Simulation summary

Within r²SCAN+rVV10, monoclinic Pu2PaLi3Te6 (space group C2/m) is found to have a size of the spin moment per protactinium atom with spin-orbit interaction included of 1.08 μ_B, a size of the spin moment per plutonium atom with spin-orbit interaction included of 4.99 μ_B and a net spin magnetisation including spin-orbit coupling of 11.62 μB per formula unit.
Within r²SCAN+U, BaPuO2 (space group R-3m) is found to have a small-sphere absorption in water over the 400–700 nm range of 34 μm²/μm³ and a small-sphere absorption in water over the 700–1350 nm range of 17 μm²/μm³.
Within HSE06 hybrid DFT, MgSnP2O8 (space group C2/m) is found to have a calculated minimum direct band gap of 5.019 eV.
tetragonal AlNiCo2 (space group I-4m2) was studied in r²SCAN + SOC, where its orbital contribution to the Ni magnetic moment with spins oriented along the c axis equals 0.022 μ_B.
Within MS-B86bl, a neutral V vacancy (site 1 of 2) in Ta4V2C3 (space group P3m1) (36-atom cell, from the pure elements) (remark: doubtful: it includes the strain energy of another functional's geometry) is found to have a defect formation enthalpy ΔHf of 4.84 eV.
Within r2SCAN meta-GGA, tetragonal Sn3NiSr (space group I4mm) is found to have a plasma energy ħω_p of 4.3 eV, a Fermi-surface rms of the electron group velocity of 0.69 ×10⁶ m/s, a logarithmic average phonon frequency ω_log of 11 meV, a coupling-weighted RMS phonon energy of 14 meV, a λ⟨ω²⟩ of 61 meV² and a phonon energy ħω where cumulative λ(ω) reaches λ/2 of 11 meV.
tetragonal Zn4CuPt3 (space group I4/mmm) was studied in r2SCAN meta-GGA, where its small-sphere absorption in water over the 400–700 nm range equals 23 μm²/μm³ and its small-sphere absorption in water over the 700–1350 nm range equals 4.4 μm²/μm³.
Measurements on C4H4BrN2NaO3 (C2/c) find a volume of 11.88 Å³/atom (298 K, diffraction). monoclinic C4H4BrN2NaO3 (space group C2/c) was studied in r²SCAN+rVV10, where its average volume per atom equals 11.2 Å^3/atom.
Within r2SCAN meta-GGA, beta-BaZn2As2 (space group I4/mmm) (remark: doubtful: the gap is so narrow that the bands may be crossed or inverted) is found to have a calculated minimum direct band gap of 0.548 eV.
Within r2SCAN meta-GGA, orthorhombic IrBa2HO3 (space group Immm) is found to have a site magnetic moment (max.) of 0.20 μ_B, a magnetization of 0.00 T, a magnitude of the spin polarization at the Fermi level of 0.00 % and an energy gain of the FM state over the most stable alternative spin configuration of -6 meV per magnetic atom.
When Ga2Y (P6/mmm) is measured, the volume is 21.10 Å³/atom (diffraction). Within r2SCAN meta-GGA, hexagonal Ga2Y (space group P6/mmm) is found to have an average volume per atom of 20.8 Å^3/atom.
PbSiS4 (space group I-4) was studied in HSE06 hybrid DFT, where its calculated minimum direct band gap equals 2.257 eV and its directional harmonic mean hole mass ⟨1/mh*⟩⁻¹ equals 0.826 m_0.
orthorhombic InPd2Mg2 (space group Immm) was studied in r2SCAN meta-GGA, where its Re εr at 633 nm wavelength equals -6.3 and its ε2 at 633 nm equals 6.8.
Sc6Co5 (space group Immm) was studied in r2SCAN meta-GGA, where its volume dependence of the magnetic moment, ∂ln m/∂ln V equals 2.06 and its B equals 87.6 GPa.
In experiments on InSbSe3 (Pnma), the band gap is 0.92 eV (optical measurement). orthorhombic InSbSe3 (space group Pnma) was studied in G0W0 with spin-orbit coupling, where its calculated band gap equals 1.64 eV.
murdochite-type MnMg6O8 (under uniaxial strain of +1% in the [001] direction, other dimensions fixed) was studied in vdW-DF-C09, where its maximum local spin moment equals 2.737 μ_B.
VFe2Pd (space group P4/mmm) was studied in r2SCAN meta-GGA, where its Fermi-level density of states equals 0.56 per eV per atom.
In the lab, WBaO4 (I41/a) shows a thermal conductivity of 2.324 W/(m K) (single crystal, in the basal plane, 323.15 K, laser flash diffusivity with measured specific heat and density) and a thermal conductivity of 2.26 W/(m K) (along c, at 323 K, by the laser flash method, on a single crystal). scheelite-type WBaO4 (calculated at 300 K) was studied in r2SCAN meta-GGA, where its lattice contribution to the thermal conductivity parallel to a equals 2.7 W/m·K, its lattice thermal conductivity κl in the b direction equals 2.7 W/m·K and its κ_lat (c axis) equals 2.3 W/m·K.
Within r2SCAN meta-GGA, tetragonal SrLi4N2 (space group I41/amd) is found to have a centroid of the Li-projected phonon DOS of 416 cm⁻¹, a centroid of the Sr-projected phonon DOS of 129 cm⁻¹ and a centroid of the N-projected phonon DOS of 369 cm⁻¹.
Within r2SCAN meta-GGA, CaGa2Al2 (space group I4/mmm) is found to have an imaginary part of the interband dielectric function at 3 eV of 24 and an imaginary part of the interband dielectric function at 5 eV of 5.6.
VRh3(100) (Pm-3m) on iron diselenide (101) (Pnnm) was studied in r²SCAN+rVV10, where its d_min (film–substrate) equals 2.43 Å and its interfacial dipole energy equals 0.41 eV.
Within r2SCAN meta-GGA, tetragonal Al3MgLa12 (space group P4/mmm) is found to have a modulus of rigidity of 20.0 GPa, a Young modulus of 50.6 GPa, a Poisson's ratio of 0.26, a mass per unit volume of 5.80 g cm⁻³, a B of 35.7 GPa and an elastic anisotropy (universal index) of 0.23.
trigonal Sn2NbZr3C2 (space group P3m1) was studied in r2SCAN meta-GGA, where its Fermi-level density of states equals 0.47 per eV per atom.
orthorhombic FeScP (space group Pnma) (compare: mixture) was studied in LDA against the same mixture relaxed again, where its LDA energy relative to the mixture of competing phases equals -139 meV atom⁻¹.
Within r²SCAN+rVV10, La2Al2Se (space group R-3m) is found to have an avg. Bader vol. (La) of 24.5 Å³, an avg. Bader vol. (Al) of 25.4 Å³ and an avg. Bader vol. (Se) of 33.6 Å³.
Within r2SCAN meta-GGA, tetragonal Al5Pd4Mn (space group P4/mmm) is found to have a ρ × λ (worst axis) of 18.9 ×10⁻¹⁶ Ω m².
Within r²SCAN+rVV10, monoclinic AgKRbSb (space group P21/m) is found to have an electron effective mass m* of 0.41 m_0.
monoclinic Pt2PdCa2 (space group C2/c) was studied in r2SCAN meta-GGA, where its intensity reflection coefficient at 450 nm equals 44 %, its intensity reflection coefficient at 550 nm equals 50 %, its intensity reflection coefficient at 633 nm equals 51 % and its intensity reflection coefficient at 650 nm equals 51 %.
Within r²SCAN+rVV10, tetragonal TaTiN2 (210) (space group P4/mmm) is found to have a surface energy per unit area of 2.14 J/m².
tetragonal BiCdBaF (space group P4/nmm) was studied in DFT (PBEsol), where its calculated band gap equals 0.16 eV.
triclinic HgAg2Br2I2 (space group P1) ((010) plane strained biaxially by +1.5%) was studied in DFT (PBEsol) (remark: doubtful), where its ε(0) equals 9.1.
Within r2SCAN meta-GGA, orthorhombic Cu2La3SrO8 (space group Amm2) is found to have a formation enthalpy of -2.68 eV per atom.